Within r²SCAN, ordered Sc₃Ga₀.₅Al₀.₅ (P4/mmm, tetragonal) (remark: metallic, and in good metals electrons carry most of the heat) is found to have a B/G ratio of 1.46, a v_l of 5.96 km s⁻¹, a transverse elastic wave velocity v_t of 3.57 km s⁻¹, an average elastic wave velocity v_m of 3.95 km s⁻¹, a Debye temperature of 423 K and a κ_ph,min of 0.94 W/(m·K).

chalcopyrite silver indium diselenide (I-42d, tetragonal) was studied in r2SCAN+rVV10, where its B/G ratio equals 4.40, its v_l equals 3.50 km s⁻¹, its transverse elastic wave velocity v_t equals 1.46 km s⁻¹, its average elastic wave velocity v_m equals 1.65 km s⁻¹, its Debye temperature equals 163 K and its κ_ph,min equals 0.39 W/(m·K). Measurements on AgInSe2 (I-42d) find a longitudinal speed of sound of 3.296 km/s (tetragonal chalcopyrite, ceramic, ultrasonic resonance interference), a transverse speed of sound of 1.515 km/s (tetragonal chalcopyrite, ceramic, ultrasonic resonance interference), a mean speed of sound of 1.707 km/s (polycrystal) and a Debye temperature of 138 K (chalcopyrite, single crystal).

ScMn₂Pt₉ (P4/mmm, tetragonal) was studied in r²SCAN (remark: metallic, and in good metals electrons carry most of the heat), where its B/G ratio equals 2.47, its v_l equals 4.46 km s⁻¹, its transverse elastic wave velocity v_t equals 2.29 km s⁻¹, its average elastic wave velocity v_m equals 2.56 km s⁻¹, its Debye temperature equals 308 K and its κ_ph,min equals 0.82 W/(m·K).

Within r²SCAN, YZn₄Ga₂ (Cmmm, orthorhombic) (remark: metallic, and in good metals electrons carry most of the heat) is found to have a B/G ratio of 1.87, a v_l of 4.63 km s⁻¹, a transverse elastic wave velocity v_t of 2.58 km s⁻¹, an average elastic wave velocity v_m of 2.88 km s⁻¹, a Debye temperature of 334 K and a κ_ph,min of 0.83 W/(m·K).

Within r²SCAN, MgMnPtO₆ (P-31c, trigonal) (remark: metallic, and in good metals electrons carry most of the heat) is found to have a B/G ratio of 1.90, a v_l of 7.01 km s⁻¹, a transverse elastic wave velocity v_t of 3.89 km s⁻¹, an average elastic wave velocity v_m of 4.34 km s⁻¹, a Debye temperature of 604 K and a κ_ph,min of 1.8 W/(m·K).

Within r2SCAN+U, Mg3Ni3MnO8 (R-3m) is found to have a B/G ratio of 1.60, a v_l of 7.89 km s⁻¹, a transverse elastic wave velocity v_t of 4.60 km s⁻¹, an average elastic wave velocity v_m of 5.11 km s⁻¹, a Debye temperature of 712 K and a κ_ph,min of 2.1 W/(m·K).

Ba₂IrAuGe (P4/nmm, tetragonal) was studied in r²SCAN (remark: metallic, and in good metals electrons carry most of the heat), where its B/G ratio equals 2.81, its v_l equals 2.59 km s⁻¹, its transverse elastic wave velocity v_t equals 1.27 km s⁻¹, its average elastic wave velocity v_m equals 1.43 km s⁻¹, its Debye temperature equals 135 K and its κ_ph,min equals 0.29 W/(m·K).

Ba3Zr2S7 (P42/mnm) was studied in r2SCAN+rVV10, where its B/G ratio equals 2.73, its v_l equals 4.81 km s⁻¹, its transverse elastic wave velocity v_t equals 2.39 km s⁻¹, its average elastic wave velocity v_m equals 2.68 km s⁻¹, its Debye temperature equals 267 K and its κ_ph,min equals 0.60 W/(m·K).

Within r2SCAN+rVV10, wurtzite cadmium(II) sulfide is found to have a B/G ratio of 3.97, a v_l of 4.19 km s⁻¹, a transverse elastic wave velocity v_t of 1.82 km s⁻¹, an average elastic wave velocity v_m of 2.05 km s⁻¹, a Debye temperature of 209 K and a κ_ph,min of 0.51 W/(m·K). Experimentally, it has a longitudinal speed of sound of 4500 m/s, or 4.5 km/s (hexagonal, point group 6mm, single crystal, extensional mode), a transverse speed of sound of 1.84 km/s (wurtzite) and a Debye temperature of 220 K (wurtzite).

CaMnIn₄O₈ (R3m, rhombohedral) was studied in r2SCAN+U, where its B/G ratio equals 3.42, its v_l equals 5.78 km s⁻¹, its transverse elastic wave velocity v_t equals 2.65 km s⁻¹, its average elastic wave velocity v_m equals 2.99 km s⁻¹, its Debye temperature equals 372 K and its κ_ph,min equals 1.1 W/(m·K).

SrLaCu₄ (Pmmm, orthorhombic) was studied in r²SCAN (remark: metallic, and in good metals electrons carry most of the heat), where its B/G ratio equals 3.45, its v_l equals 3.66 km s⁻¹, its transverse elastic wave velocity v_t equals 1.67 km s⁻¹, its average elastic wave velocity v_m equals 1.89 km s⁻¹, its Debye temperature equals 203 K and its κ_ph,min equals 0.51 W/(m·K).

Al₂GeO₅ (Cmcm, orthorhombic) was studied in r²SCAN, where its B/G ratio equals 2.01, its v_l equals 9.12 km s⁻¹, its transverse elastic wave velocity v_t equals 4.99 km s⁻¹, its average elastic wave velocity v_m equals 5.56 km s⁻¹, its Debye temperature equals 772 K and its κ_ph,min equals 2.3 W/(m·K).

Ag₃V₄S₈ (Cm, monoclinic) was studied in r²SCAN, where its B/G ratio equals 2.50, its v_l equals 4.86 km s⁻¹, its transverse elastic wave velocity v_t equals 2.49 km s⁻¹, its average elastic wave velocity v_m equals 2.78 km s⁻¹, its Debye temperature equals 312 K and its κ_ph,min equals 0.78 W/(m·K).

Within r²SCAN, PrAgSn (P63mc) (remark: metallic, and in good metals electrons carry most of the heat) is found to have a B/G ratio of 1.73, a v_l of 4.01 km s⁻¹, a transverse elastic wave velocity v_t of 2.29 km s⁻¹, an average elastic wave velocity v_m of 2.54 km s⁻¹, a Debye temperature of 256 K and a κ_ph,min of 0.55 W/(m·K).

LaPd₃S₄ (Pm-3n, cubic) was studied in r²SCAN (remark: metallic, and in good metals electrons carry most of the heat), where its B/G ratio equals 3.01, its v_l equals 4.98 km s⁻¹, its transverse elastic wave velocity v_t equals 2.39 km s⁻¹, its average elastic wave velocity v_m equals 2.68 km s⁻¹, its Debye temperature equals 298 K and its κ_ph,min equals 0.75 W/(m·K).

FeV₄O₁₂ (P1, triclinic) was studied in r2SCAN+U, where its B/G ratio equals 1.74, its v_l equals 5.08 km s⁻¹, its transverse elastic wave velocity v_t equals 2.90 km s⁻¹, its average elastic wave velocity v_m equals 3.22 km s⁻¹, its Debye temperature equals 398 K and its κ_ph,min equals 1.0 W/(m·K).

Within r²SCAN, Y₁₂Rh₆Sn (Im-3, cubic) (remark: metallic, and in good metals electrons carry most of the heat) is found to have a B/G ratio of 1.91, a v_l of 4.26 km s⁻¹, a transverse elastic wave velocity v_t of 2.36 km s⁻¹, an average elastic wave velocity v_m of 2.63 km s⁻¹, a Debye temperature of 266 K and a κ_ph,min of 0.58 W/(m·K).

PdTi₄S₈ (C2/m, monoclinic) was studied in r²SCAN (remark: metallic, and in good metals electrons carry most of the heat), where its B/G ratio equals 1.80, its v_l equals 5.38 km s⁻¹, its transverse elastic wave velocity v_t equals 3.04 km s⁻¹, its average elastic wave velocity v_m equals 3.38 km s⁻¹, its Debye temperature equals 380 K and its κ_ph,min equals 0.91 W/(m·K).

Within r²SCAN, Sc4GaSe2S (P2/m) (remark: metallic, and in good metals electrons carry most of the heat) is found to have a B/G ratio of 1.63, a v_l of 5.76 km s⁻¹, a transverse elastic wave velocity v_t of 3.35 km s⁻¹, an average elastic wave velocity v_m of 3.71 km s⁻¹, a Debye temperature of 407 K and a κ_ph,min of 0.94 W/(m·K).

Co₂P₃O₁₀ (C2/c, monoclinic) was studied in r2SCAN+U, where its B/G ratio equals 2.12, its v_l equals 5.61 km s⁻¹, its transverse elastic wave velocity v_t equals 3.02 km s⁻¹, its average elastic wave velocity v_m equals 3.37 km s⁻¹, its Debye temperature equals 406 K and its κ_ph,min equals 1.1 W/(m·K).

Sr₄P (Fdd2, orthorhombic) was studied in r2SCAN+rVV10 (remark: metallic, and in good metals electrons carry most of the heat), where its B/G ratio equals 1.69, its v_l equals 3.44 km s⁻¹, its transverse elastic wave velocity v_t equals 1.98 km s⁻¹, its average elastic wave velocity v_m equals 2.20 km s⁻¹, its Debye temperature equals 184 K and its κ_ph,min equals 0.32 W/(m·K).

Within r²SCAN, FeCoZnGe (I-4m2, tetragonal) (remark: metallic, and in good metals electrons carry most of the heat) is found to have a B/G ratio of 2.34, a v_l of 5.24 km s⁻¹, a transverse elastic wave velocity v_t of 2.73 km s⁻¹, an average elastic wave velocity v_m of 3.06 km s⁻¹, a Debye temperature of 397 K and a κ_ph,min of 1.1 W/(m·K).

MnNi₂Zn (Fm-3m, cubic) was studied in r²SCAN (remark: metallic, and in good metals electrons carry most of the heat), where its B/G ratio equals 2.06, its v_l equals 5.69 km s⁻¹, its transverse elastic wave velocity v_t equals 3.09 km s⁻¹, its average elastic wave velocity v_m equals 3.44 km s⁻¹, its Debye temperature equals 449 K and its κ_ph,min equals 1.3 W/(m·K).

YbMgSi (Pnma) was studied in r²SCAN (remark: metallic, and in good metals electrons carry most of the heat), where its B/G ratio equals 1.31, its v_l equals 4.51 km s⁻¹, its transverse elastic wave velocity v_t equals 2.77 km s⁻¹, its average elastic wave velocity v_m equals 3.06 km s⁻¹, its Debye temperature equals 326 K and its κ_ph,min equals 0.72 W/(m·K).